Computed values

According to r2SCAN, LaRu3Si2 (space group P6/mmm) has an EFG Vzz (La) of 29.4 ×10²¹ V/m², a quadrupole asymmetry parameter for lanthanum of 0.00, an absolute value of the nuclear quadrupole coupling constant of lanthanum of 147 MHz, a maximum lanthanum nuclear quadrupole resonance (NQR) frequency of 31.4 MHz, an EFG Vzz (Ru) of 7.49 ×10²¹ V/m² and a quadrupole asymmetry parameter for ruthenium of 0.82. According to r2SCAN, BaPtIn2Ge (space group I4mm) has a mean Bader atomic volume of barium of 26.3 Å^3, a mean Bader atomic volume of platinum of 28.0 Å^3, a mean Bader atomic volume of indium of 22.7 Å^3 and a mean Bader atomic volume of germanium of 25.4 Å^3. At the HSE06 level, V(Ba) in orthorhombic BaNdGaO4 (space group P212121, No. 19) (remark: further charges may be stable; 4f levels left out) shows a transition level (2+/0) above Ev of 0.46 eV, a transition level (2+/0) below Ec of 5.02 eV, a transition level (0/2-) above Ev of 1.29 eV and a transition level (0/2-) below Ec of 4.18 eV. According to vdW-DF-cx, Ca2IrCuC (space group P4/mmm) has a volume of 19.0 Å3/atom. At the r2SCAN level, tetragonal Ca5Mg3 (space group I4/mcm, No. 140) shows an interband ε2 at 3 eV of 1.6 and an interband ε2 at 5 eV of 3.1. According to r2SCAN, alpha-Bi2O2(SeO3) (space group Aem2) has a formation energy per atom of -1.20 eV per atom. Measurements on Bi2O2(SeO3) (Aem2) find a formation enthalpy of -884.5 kJ/mol (polycrystal, 298.15 K, decomposition equilibrium). At the r2SCAN level, orthorhombic Ba12SrAg5 (space group Immm, No. 71) shows a μ0M of 0.016 T and a spin polarization at the Fermi level of 9 %. At the vdW-DF-cx level, MgHgZn2S3Se (space group Cm) shows a calculated direct band gap of 1.056 eV. According to r2SCAN, monoclinic Sc6Bi3As2Te (space group C2/m, No. 12) has a reflectivity for light of wavelength 450 nm of 45 %, a reflectivity for light of wavelength 550 nm of 42 %, a reflectivity for light of wavelength 633 nm of 40 % and a reflectivity for light of wavelength 650 nm of 40 %. At the HSE06 level, the (001) surface of BiCuO3 (space group Pnma) (ending in half a plane of Bi2Cu2 over O, 2 O, 2 O, O, Bi2Cu2 and O, from the bulk band edges) shows a surface electron affinity of 5.05 eV. At the r2SCAN level, rhombohedral barium orthoarsenate (Ba3(AsO4)2) (space group R-3m, No. 166) shows a (s11 + s12) at T = 0 K of 7.51 1/TPa, a 0 K compliance matrix element S13 of -2.43 1/TPa and a 0 K compliance matrix element S33 of 8.09 1/TPa. At the r2SCAN level, orthorhombic Ga2AlP2As (space group Imm2, No. 44) (biaxially strained by +3% in the (010) plane, cell otherwise fixed) shows a mean nearest-neighbour distance of 2.413 Å, a shortest As nearest-neighbour distance of 2.487 Å and a longest As–X distance (X = first-shell neighbor) of 2.489 Å. According to r2SCAN, 193Ir Mössbauer spectroscopy of orthorhombic Ca2IrPtAl4 (space group Amm2, No. 38) has an Ir isomer shift δ (vs. Ir metal) of 1.22 mm/s. According to r2SCAN, La2Ru4Ge3P (space group P4mm) has an unscreened free-electron (Drude) plasma energy of 3.70 eV, a smallest principal Drude plasma energy ħω_p of 3.11 eV, an energy of the lowest plasmon mode of 15.60 eV, a solar-weighted absorptance of an optically thick sample of 51 %, a daylight transmission at 10 nm thickness of 28 % and a hyperbolic spectral bandwidth Δ(ħω) of 0.00 eV. At the HSE06 level, holes in In4GeS4 (space group Pa-3) shows a thermopower at room temperature for a doping level of 1e+18 cm⁻³ of 615 μV/K, a thermopower at room temperature for a doping level of 1e+19 cm⁻³ of 417 μV/K and a thermopower at room temperature for a doping level of 1e+20 cm⁻³ of 225 μV/K. According to r2SCAN+rVV10, cubic Mo3Ga(110) grown on rhombohedral KLuS2(10-14) (remark: this method failed a lab check: work of separation) has an ideal work of separation (W_sep) of 1.76 J/m2. At the r2SCAN level, orthorhombic La3Ru2Ge7 (space group Cmmm, No. 65) shows a calculated energy gap of 0.00 eV. According to r2SCAN+U+rVV10, rhombohedral Rb2MgMnBr6 (space group R-3m, No. 166) has a net magnetic moment μ of 0.00 μB/atom. At the r2SCAN level, orthorhombic Eu2Re2O7 (space group Ima2, No. 46) shows a europium 5d density of states at the Fermi energy per eV per europium atom of 0.041, a europium 4f density of states at the Fermi energy per eV per europium atom of 3.44, a rhenium 5d density of states at the Fermi energy per eV per rhenium atom of 0.29 and an oxygen 2p density of states at the Fermi energy per eV per oxygen atom of 0.083. At the r2SCAN level, Hf6Ru5Rh (space group Immm) shows a wavelength of the dip in reflectivity of 460 nm and a R at the reflectance dip of 42 %. According to r2SCAN with spin–orbit coupling, AgRuTeO6 (space group P-31c) has an orbital magnetic moment of silver with spins along [120] of 0.009 μB and an orbital magnetic moment of oxygen with spins along [120] of 0.001 μB. According to r2SCAN, the (0001) surface of LaZrNi2Ge2 (space group P-3m1) (ending in half a plane of La over Ge) has a workfunction of 2.00 eV. At the r2SCAN level, a (010) slab of orthorhombic zirconium dioxide (ZrO2) (space group Pca21, No. 29) (O-terminated, with Zr, O and O beneath) shows a surface relaxation Δz of the outer O atoms (relative to the slab center, outward positive) of -0.06 Å. At the r2SCAN level, MgMoSn4 (space group I4/mcm) shows a mean Bader atomic volume of magnesium of 6.6 Å^3, a mean Bader atomic volume of molybdenum of 21.3 Å^3 and a mean Bader atomic volume of tin of 27.3 Å^3. According to r2SCAN, orthorhombic disodium oxide (Na2O) (space group Pnma, No. 62) has a volume of 12.8 Å3/atom. Experimentally, Na2O (Fm-3m) has a volume of 14.25 Å³/atom (diffraction). At the r2SCAN level, TaPd9Sn2 (space group P4/mmm) shows a Fermi-level density of states of 0.26 per eV per atom. At the band alignment in G0W0 (on r2SCAN's bands) level, a (111) slab of cubic Th3HfO8 (space group Pm-3m, No. 221) (remark: the crystal distorts in a learned potential) shows a surface ionisation potential of the most stable crystal face from one-shot GW of 7.32 eV and a G0W0 electron affinity of the most stable surface of 2.44 eV. According to r2SCAN, rhombohedral Sc4Zn2GaAl (space group R-3m, No. 166) has a resistivity–mean free path product along the worst axis of 24.4 ×10⁻¹⁶ Ω m². According to PBEsol, Mg2ScCu (space group F-43m) has a formation energy per atom of -0.06 eV per atom. According to r2SCAN, MoGeSi (space group P4/nmm) has a r2SCAN plasma frequency of 2.53 eV, a r2SCAN resistivity of a square wire of width 8 nm at room temperature of 35.9 μΩ·cm, a ρph(77 K) from Ziman's formula with r2SCAN of 1.46 μΩ·cm, a r2SCAN Drude scattering time τ at room temperature of 49.5 fs, a phonon-limited temperature coefficient of resistivity α (r2SCAN, 300 K) of 0.405 % per K and a resistivity anisotropy ρ_max/ρ_min of 1.51. At the PET-OMAD-S (machine-learned potential) level, tetragonal Cu2GaAlSe4 (space group I-4, No. 82) ([110]–[001] shear strain: +3.6%) shows an E_strain of 3.297 meV/atom and a shear stress component of 1.377 GPa. According to r2SCAN, orthorhombic La2O2Te5 (space group Cmcm, No. 63) has a lowest principal plasma energy of 0.06 eV, an intermediate-to-maximum principal plasma frequency ratio of 0.99, a solar absorptance of a flat surface of 34 %, a light transmittance τv of a layer of thickness 10 nm under daylight illumination of 73 %, a localised surface plasmon Q factor (−ε1/ε2) for 633 nm light of 4.96 and a power reflection coefficient at 633 nm of 69 %.